Benchmark for cubic Laves phase NbCr2

### Heat capacity at 300 K
| source | value | notes |
|---|---|---|
| PET-OMAD-S (machine-learned potential) | 70.62 J/(K mol NbCr2) | calculated |
| r²SCAN | 70.77 J/(K mol NbCr2) | calculated |
| GGA-PBEsol | 70.92 J/(K mol NbCr2) | calculated |
| lab | 17.45 cal/(mol K) | heat capacity, 298 K |

### Bulk modulus
| source | value | notes |
|---|---|---|
| revPBE+D3 | 248 GPa | calculated |
| rVV10 | 227 GPa | calculated |
| r²SCAN+rVV10 | 248 GPa | calculated |
| vdW-DF3-opt2 | 241 GPa | calculated |
| GGA-PBEsol | 247 GPa | calculated |
| BLYP | 209 GPa | calculated |
| PBE+D3 | 243 GPa | calculated |
| GGA-PBE | 229 GPa | calculated |
| r²SCAN | 243 GPa | calculated |
| vdW-DF-cx | 255 GPa | calculated |
| optB86b-vdW | 238 GPa | calculated |
| PET-OMAD-S (machine-learned potential) | 178.1 GPa | calculated |
| revPBE | 220 GPa | calculated |
| LDA | 260 GPa | calculated |
| lab | 229.4 GPa | experiment quoted from Chu et al. 1995 |

### Young's modulus
| source | value | notes |
|---|---|---|
| GGA-PBE | 174 GPa | calculated |
| optB86b-vdW | 165 GPa | calculated |
| revPBE | 174 GPa | calculated |
| SCAN | 149 GPa | calculated |
| PET-OMAD-S (machine-learned potential) | 59.02 GPa | calculated |
| LAK | 196 GPa | calculated |
| AM05 | 188 GPa | calculated |
| optB88-vdW | 144 GPa | calculated |
| r²SCAN+rVV10 | 180 GPa | calculated |
| LDA | 165 GPa | calculated |
| GGA-PBEsol | 176.6 GPa | calculated |
| rev-vdW-DF2 | 163 GPa | calculated |
| vdW-DF3-opt2 | 163 GPa | calculated |
| r²SCAN | 175 GPa | calculated |
| lab | 220 GPa | Laves, 298 K, approximate value |

### Poisson's ratio
| source | value | notes |
|---|---|---|
| r²SCAN+rVV10 | 0.379 | calculated |
| r²SCAN | 0.38 | calculated |
| GGA-PBE | 0.373 | calculated |
| BEEF-vdW | 0.373 | calculated |
| RPBE | 0.367 | calculated |
| r²SCAN+D3 | 0.381 | calculated |
| revPBE | 0.368 | calculated |
| GGA-PBEsol | 0.378 | calculated |
| revTPSS | 0.376 | calculated |
| vdW-DF-cx | 0.388 | calculated |
| r²SCAN+D4 | 0.381 | calculated |
| LDA | 0.394 | calculated |
| PET-OMAD-S (machine-learned potential) | 0.445 | calculated |
| PBE+D3 | 0.375 | calculated |
| lab | 0.34 | experiment quoted from Chu et al. 1995 |
| lab | 0.32 | experiment quoted from Thoma et al. 1997 |

### Density
| source | value | notes |
|---|---|---|
| GGA-PBEsol | 8.067 g/cm³ | calculated |
| GGA-PBE | 7.822 g/cm³ | calculated |
| r²SCAN | 7.92 g/cm³ | calculated |
| lab | 7.7 g/cm³ | - |
| lab | 7.76 g/cm³ | - |

### Volume
| source | value | notes |
|---|---|---|
| PET-OMat-S (machine-learned potential) | 14 Å³/atom | calculated |
| r²SCAN | 13.77 Å³/atom | calculated |
| GGA-PBE | 13.96 Å³/atom | calculated |
| GGA-PBEsol | 13.51 Å³/atom | calculated |
| PBE0 | 13.51 Å³/atom | calculated |
| HSE06 | 13.51 Å³/atom | calculated |
| MACE-MPA-0 (machine-learned potential) | 14.08 Å³/atom | calculated |
| r²SCAN-L | 13.88 Å³/atom | calculated |
| MACE-MPA-0 (a learned potential that was trained on PBE), at its own relaxed structure and not DFT's | 14.08 Å³/atom | calculated |
| LDA | 13.19 Å³/atom | calculated |
| RPBE | 14.22 Å³/atom | calculated |
| vdW-DF-cx | 13.56 Å³/atom | calculated |
| SevenNet-l3i5 (machine-learned potential) | 14.04 Å³/atom | calculated |
| HISS+SOC | 13.42 Å³/atom | calculated |
| lab | 14.13 Å³/atom | diffraction |

### Debye temperature
| source | value | notes |
|---|---|---|
| r²SCAN | 380.5 K | calculated |
| PET-OMAD-S (machine-learned potential) | 226.6 K | calculated |
| GGA-PBEsol | 397.2 K | calculated |
| lab | 453.9 K | from elastic constants, from measured elastic moduli |
| lab | 454 K | - |

### Mean speed of sound
| source | value | notes |
|---|---|---|
| r²SCAN | 3.2 km/s | calculated |
| lab | 3.695 km/s | from measured elastic moduli |

### Entropy at 300 K
| source | value | notes |
|---|---|---|
| r²SCAN | 82.62 J/(K mol NbCr2) | calculated |
| PET-OMAD-S (machine-learned potential) | 93.15 J/(K mol NbCr2) | calculated |
| GGA-PBEsol | 82.44 J/(K mol NbCr2) | calculated |
| lab | 83.7 J/(mol K) | standard entropy, cubic, 298 K |
| lab | 19.97 cal/(mol K) | standard entropy, 298 K |

### Shear modulus
| source | value | notes |
|---|---|---|
| RPBE | 63.6 GPa | calculated |
| optB88-vdW | 51.5 GPa | calculated |
| optB86b-vdW | 59.7 GPa | calculated |
| rVV10 | 67.1 GPa | calculated |
| GGA-PBE | 63.5 GPa | calculated |
| PBE+D3 | 66.2 GPa | calculated |
| GGA-PBEsol | 63.93 GPa | calculated |
| r²SCAN | 63.5 GPa | calculated |
| AM05 | 68.6 GPa | calculated |
| LAK | 80.9 GPa | calculated |
| vdW-DF-cx | 61.9 GPa | calculated |
| LDA | 59.1 GPa | calculated |
| SCAN | 53.1 GPa | calculated |
| revPBE | 63.6 GPa | calculated |
| lab | 79.6 GPa | experiment quoted from Chu et al. 1995 |
| lab | 81.7 GPa | experiment quoted from Thoma et al. 1997 |